crystal; space group; expt.; method; calculated smallest valence-to-conduction band separation at the same k-point [eV]
CdBrCl; #186; -; HSE; 4.20
Mg7Bi4Te; #166; -; HSE; 0.76
Li(NH3)I; #36; -; HSE; 5.20
Rb2HfO3; Cmcm; -; HSE; 5.08
ScOBr; #59; -; r2SCAN+rVV10; 3.85
CsAlF4; P4/nbm; -; GGA-PBE; 6.66
Ba2BiTaO6; #87; Ba2BiTaO6 (R-3): band gap = 3.2 eV (film, 40 nm, optical absorption); HSE; 3.77
CsRb2P; #63; -; r2SCAN+rVV10; 1.56